Ti₄CuNi (P4/mmm), at 4 gigapascals / r²SCAN / cell parameter a: 2.939 Å / c lattice constant: 10.03 Å / D_calc: 6.012 g/cm³ / average nearest-neighbor distance: 2.620 Å / shortest bond length from Ni to its first coordination sphere: 2.578 Å / distance from Ni to its farthest first-shell neighbor: 2.578 Å
La₂Ni₄AgSb₃ (P4̄m2) / r²SCAN / cell parameter a: 4.431 Å / c lattice constant: 10.04 Å / D_calc: 8.303 g/cm³ / average nearest-neighbor distance: 2.672 Å / average distance d_avg from Ag to the 4 nearest atoms: 2.543 Å
Fr2ScTlBr6 (Fm-3m) / HSE / cell parameter a: 11.73 Å
PbCO₃ (Pmmn) / r2SCAN+rVV10 / cell parameter a: 5.075 Å / unit cell dimension b: 5.236 Å / c lattice constant: 4.533 Å / D_calc: 7.368 g/cm³ / average nearest-neighbor distance: 1.560 Å; vs experiment: PbCO3 (Pnma): density = 6.4 g/cm³ (specific gravity relative to water)
IrAg₂CuAl₄ (P3m1) / r²SCAN / cell parameter a: 4.225 Å / c lattice constant: 8.124 Å / D_calc: 7.661 g/cm³ / average nearest-neighbor distance: 2.548 Å
ordered In₀.₁₂₅Ga₀.₆₂₅Al₀.₂₅As (C2), at 3 gigapascals / HSE / cell parameter a: 8.009 Å / unit cell dimension b: 11.31 Å / c lattice constant: 8.011 Å / D_calc: 5.110 g/cm³ / average nearest-neighbor distance: 2.435 Å / shortest bond length from Ga to its first coordination sphere: 2.406 Å
hexagonal WSi₂, substitutional Cu on the W site, site fraction 1/9 / r²SCAN / cell parameter a: 4.607 Å / c lattice constant: 6.545 Å / avg. dopant–NN distance (10 neighbors): 2.608 Å / relative change in volume per atom: 0.559 %
SnPtS₄ (P3̄m1), uniaxial strain ε = +1.5% along [11̄00] / r2SCAN+D3(BJ) / cell parameter a: 3.635 Å / c lattice constant: 11.06 Å / D_calc: 5.852 g/cm³ / average nearest-neighbor distance: 2.476 Å / shortest bond length from Pt to its first coordination sphere: 2.400 Å / distance from Pt to its farthest first-shell neighbor: 2.411 Å
Cu₂HgSiSe₂Te₂ (Fmm2) / r²SCAN / cell parameter a: 8.444 Å / unit cell dimension b: 8.495 Å / c lattice constant: 11.29 Å / D_calc: 6.307 g/cm³ / average nearest-neighbor distance: 2.460 Å
Mg4In5Ga (P-1) / r²SCAN / cell parameter a: 5.387 Å / unit cell dimension b: 6.375 Å / c lattice constant: 7.132 Å
C₉H₈BrNO₂ (P1̄), at 8 gigapascals / HSE06+D3 / cell parameter a: 6.398 Å / unit cell dimension b: 6.081 Å / c lattice constant: 9.225 Å / D_calc: 2.389 g/cm³ / average nearest-neighbor distance: 1.178 Å / shortest bond length from H to its first coordination sphere: 1.072 Å; vs experiment: C9H8BrNO2 (P-1): a = 6.979, b = 7.412, c = 9.766 Å (single crystal, 296 K, single-crystal X-ray diffraction, on the paper's own axes)
RuBC (P2₁/m) / r²SCAN / cell parameter a: 4.093 Å / unit cell dimension b: 4.343 Å / c lattice constant: 6.057 Å / D_calc: 7.702 g/cm³ / average nearest-neighbor distance: 1.745 Å / lattice angle β of the conventional cell: 97.10 degrees
orthorhombic Cu₂GeSe₃ / r²SCAN / cell parameter a: 3.987 Å / unit cell dimension b: 11.72 Å / c lattice constant: 5.538 Å; vs experiment: a = 5.589, c = 5.485 Å (298 K, on the paper's own axes)
Tl₃AsS₄ (Pnma) / HSE06+D3 / cell parameter a: 8.790 Å / unit cell dimension b: 10.656 Å / c lattice constant: 9.026 Å; vs experiment: a = 8.894, b = 10.855, c = 9.079 Å (diffraction, on the paper's own axes)
B20 CoSi (P2₁3), substitutional In on the Co site, site fraction 1/16 / r²SCAN / cell parameter a: 4.446 Å / avg. dopant–NN distance (13 neighbors): 2.648 Å / relative change in volume per atom: 4.400 %
La₄Ni₃PtO₁₀ (P1̄), (001) in-plane biaxial strain of -2% / HSE / cell parameter a: 5.470 Å / unit cell dimension b: 5.501 Å / c lattice constant: 7.766 Å / D_calc: 7.791 g/cm³ / average nearest-neighbor distance: 2.036 Å / shortest bond length from Ni to its first coordination sphere: 1.842 Å
Hf3Zr3PtSb2 (P-62m), -0.5% biaxial strain in the (11-20) plane / r²SCAN / cell parameter a: 7.765 Å / c lattice constant: 3.675 Å / D_calc: 10.75 g/cm³ / average nearest-neighbor distance: 2.844 Å / shortest bond length from Hf to its first coordination sphere: 2.668 Å / distance from Hf to its farthest first-shell neighbor: 2.672 Å
PdH (Fm3̄m) / revPBE+D3 / cell parameter a: 4.048 Å; vs experiment: a = 4.09 Å
cubic SiB₆ / HSE / cell parameter a: 4.114 Å; vs experiment: a = 4.13 Å (diffraction)
SnPtS₂Se₂ (P2/m) / r2SCAN+D3(BJ) / cell parameter a: 5.752 Å / unit cell dimension b: 3.699 Å / c lattice constant: 6.362 Å / D_calc: 6.575 g/cm³ / average nearest-neighbor distance: 2.468 Å / average distance d_avg from Se to the 3 nearest atoms: 2.563 Å
chalcopyrite AgInS₂ / revPBE / cell parameter a: 5.998 Å / c lattice constant: 11.594 Å; vs experiment: a = 5.82 Å (chalcopyrite, 300 K)
Zr₃Ni₄Ge₂Si₂ (Immm) / r²SCAN / cell parameter a: 3.872 Å / unit cell dimension b: 6.433 Å / c lattice constant: 12.83 Å / D_calc: 7.377 g/cm³ / average nearest-neighbor distance: 2.472 Å / shortest bond length from Si to its first coordination sphere: 2.355 Å
TaRhSn (F-43m) / r²SCAN / cell parameter a: 6.161 Å / D_calc: 11.43 g/cm³ / average nearest-neighbor distance: 2.668 Å / shortest bond length from Rh to its first coordination sphere: 2.668 Å / distance from Rh to its farthest first-shell neighbor: 2.668 Å
YIG (Y₃Fe₅O₁₂) / rev-vdW-DF2 / cell parameter a: 12.331 Å; vs experiment: a = 12.376 Å (garnet, 0 K)